- full-Heusler Co₂MnGa, +1.6% uniaxial strain parallel to [110]: HSE12 (remark: doubtful) volume 14.0 Å³/atom
- Sr₃V₂O₆ [I4/mmm, No. 139]: DFT (r2SCAN) lowest optical phonon at the zone centre (negative if imaginary) 90.40 cm⁻¹
- claudetite (As₂O₃) [P2₁/c, No. 14]: r²SCAN and r²SCAN+rVV10 static dielectric constant 7.3 [experiment: As2O3 (senarmontite type, Fd-3m): static permittivity = 3.3]
- PtPdSn [C2/m, No. 12]: DFT (PBEsol) volume 16.7 Å³/atom
- La₁₈Ni₁₂O₄₁ [Cm, No. 8], B in an interstitial position (Bᵢ): r²SCAN+U (remark: may include the filling of a band) binding energy of one added B atom 2.40 eV
- ZnAs₂ (100) (P2₁/c) deposited on Cu₂ZnSnS₄ (001) (I4̄): r²SCAN+rVV10 work of separation 1.04 J/m², shortest distance across 2.25 Å, interface dipole -0.0548 eV
- La₃Co₄Sn₄ [C2/m, No. 12], 119Sn Mössbauer spectrum: DFT (r2SCAN) mean isomer shift against CaSnO3 or SnO2 1.74 mm/s
- V3FeGa2 [Cmmm]: DFT (r2SCAN) electrons per atom (filled shells, Ga 4p) 2.5, band centre from the Fermi level (filled shells, Ga 4p) -3.80 eV
- V₂Mo₃ [R3̄m, No. 166]: DFT (r2SCAN) reflectance (450 nm) 58 %, reflectance (550 nm) 60 %, reflectance (633 nm) 61 %, reflectance (650 nm) 62 %
- Sr₂VO₄Cl [Pbcm, No. 57], (100) slab, Cl termination above Sr, from the bulk band edges: DFT (r2SCAN) surface electron affinity 2.83 eV
- rhombohedral BaTiO3 [R3m], +2% biaxial strain in the (10-10) plane: hybrid DFT (HSE06) theoretical smallest direct gap 4.404 eV [experiment: unstrained BaTiO3 (tetragonal, P4mm): smallest direct gap = 3.13 eV (single crystal, 298 K, from k^2 extrapolation, optical absorption edge)]
- KHg₂F₆ [C2/m, No. 12]: r²SCAN+rVV10 absorption of a small sphere in water (400 to 700 nm) 4.9 μm²/μm³, absorption of a small sphere in water (700 to 1350 nm) 19 μm²/μm³
- Ta₃N₄ [C2/c, No. 15]: DFT (r2SCAN) formation energy -1.31 eV/atom
- calcite-type AlBO3 [R-3c]: hybrid DFT (HSE06) lattice thermal conductivity in HSE06 at 300 K in the best direction 42.97 W/(m K)
- BaRhAl₆ [P4/mmm, No. 123], Ga-on-Al substitution (Ga_Al) (next to 5 Al), 1 in every 24 substituted: PET-OMAD-S (machine-learned potential) substitution energy -0.53 eV
- CaU3P4 [Cmmm]: DFT (r2SCAN) permittivity at 633 nm (ε1) 6.9, permittivity at 633 nm (ε2) 7.9
- AgGeSiP₃ [Cm, No. 8], C-on-P substitution (C_P), Wyckoff position 2a at (0.82, 0, 0.58), chemical potentials most favourable to the defect: r²SCAN with HSE06 band edges formation energy with Fermi level at valence band top (charge 0) 1.74 eV, formation energy with Fermi level at valence band top (charge -1) 1.79 eV
- AgCu₃Mn₄O₁₂ [Im3̄, No. 204]: DFT (r2SCAN) mean spins with what they induce (Mn) 2.31 μB
- LuScMn₂Ru₂Ge₄ [C222, No. 21]: optPBE-vdW density of states within about 0.4 eV of the Fermi level 0.501 states/eV per atom, spin polarisation near the Fermi level 0.12 %, largest spin moment on one atom 2.759 μB
- SrNiSn₂ [Cmcm, No. 63]: DFT (r2SCAN) mean Bader basin volume (Sr) 19.8 Å³, mean Bader basin volume (Ni) 18.1 Å³, mean Bader basin volume (Sn) 29.8 Å³
- Ti₅VIr₄ [Pmma, No. 51]: DFT (r2SCAN) volume 15.0 Å³/atom
- AuSn2Sb2 [Pbam]: r²SCAN+rVV10 volume 26.0 Å³/atom
- BaSc2S3 [P-3m1]: DFT (r2SCAN) resistivity times mean free path along worst axis 23.3 ×10⁻¹⁶ Ω m²
- orthorhombic CaTa₂O₆, Ca 2p3/2 core level: hybrid DFT (HSE06) binding energy from the valence band top 342.58 eV
- ScAlCO [P6₃mc, No. 186]: DFT (r2SCAN) density 3.58 g/cm³, energy above competing phases -36 meV/atom, cohesive energy 6.45 eV/atom
- PbCo₂(HPO₄)(PO₄)(OH)·H₂O [P2₁/m, No. 11]: r²SCAN+U magnetic moment 0.16 μB/atom
- fergusonite YNbO4 [C2/c]: hybrid DFT (HSE06) theoretical band gap 5.24 eV [experiment: band gap = 4.55 eV (monoclinic fergusonite, powder, UV-vis diffuse reflectance)]
- ilmenite CdTiO3 [R-3]: DFT (r2SCAN) mean on site force constant (Cd) 142 N/m, mean on site force constant (Ti) 349 N/m, mean on site force constant (O) 194 N/m
- Hg2P2Se6 [C2/c], I on Se's site, site 8f at 0.21 0.11 0.16: r²SCAN+rVV10 with HSE06 band edges (remark: further charges may be stable) zero phonon line (hole capture at charge -1) 1.23 eV, relaxation energy (hole capture at charge -1) 0.56 eV, mean phonon energy (hole capture at charge -1) 15 meV, lower bound on the Huang Rhys factor (hole capture at charge -1) 37.4, classical barrier to nonradiative capture (hole capture at charge -1) 0.20 eV, emission peak if radiative (hole capture at charge -1) 0.67 eV
- TaV₂Mo [P4/mmm, No. 123]: DFT (r2SCAN) volume 15.0 Å³/atom
- TiNbAs [Pnma, No. 62]: PBEsol+DMFT at 600 K with a fixed double counting magnetic ions' share of the states at the poorer edge of the gap by DMFT, taken as 0 if there is no gap or a wide band sets it 0.00 %
- Ba3Gd4O9 [R3]: DFT (r2SCAN) spontaneous polarisation 4.1 μC/cm², switching barrier upper bound 0.0 meV/atom, polar well depth upper bound 0.0 meV/atom, non-polar reference's energy above the crystal 0.0 meV/atom